{"compound": "tetragonal Pb2Ti2O5", "space_group": "P4/mmm", "method": "SevenNet-l3i5 (machine-learned potential)", "mean atomic volume [Å³/atom]": 14.5}
{"compound": "tetragonal SrAl2Te4", "space_group": "I422", "method": "hybrid DFT (HSE06)", "mean atomic volume [Å³/atom]": 33.5}
{"compound": "monoclinic Sc3MoN5", "space_group": "C2/m", "method": "DFT (r2SCAN)", "mean atomic volume [Å³/atom]": 12.3}
{"compound": "hexagonal SrCl2", "space_group": "P63/mmc", "method": "DFT (PBEsol)", "mean atomic volume [Å³/atom]": 24.1, "lab value": "SrCl2 (Fm-3m): volume 28.23 Å³/atom (diffraction)"}
{"compound": "GaPO4", "space_group": "I-4", "method": "DFT (r2SCAN)", "mean atomic volume [Å³/atom]": 14.9, "lab value": "GaPO4 (P3121): volume 12.60 Å³/atom (173 K, diffraction)"}
{"compound": "monoclinic PoS2", "space_group": "C2/m", "method": "r²SCAN+rVV10", "mean atomic volume [Å³/atom]": 26.9}
{"compound": "cubic Nb3Sn", "system": "uniaxial strain ε = +1.6% along [001]", "method": "DFT (PBEsol)", "mean atomic volume [Å³/atom]": 18.2, "lab value": "unstrained Nb3Sn (Pm-3n): volume 18.42 Å³/atom (diffraction)"}
{"compound": "tetragonal Cr2As", "space_group": "P4/nmm", "method": "DFT (r2SCAN)", "mean atomic volume [Å³/atom]": 15.6, "lab value": "volume 13.64 Å³/atom (diffraction)"}
{"compound": "orthorhombic Ti5N6", "space_group": "Cmmm", "method": "DFT (r2SCAN)", "mean atomic volume [Å³/atom]": 10.0}
{"compound": "rhombohedral AuNbN2", "space_group": "R-3m", "method": "DFT (r2SCAN)", "mean atomic volume [Å³/atom]": 13.4}
{"compound": "monoclinic Ba2Mg6Al", "space_group": "C2/m", "method": "DFT (r2SCAN)", "mean atomic volume [Å³/atom]": 29.7}
{"compound": "PtCo8", "space_group": "I4/mmm", "method": "PET-OMat-S (machine-learned potential)", "mean atomic volume [Å³/atom]": 11.5}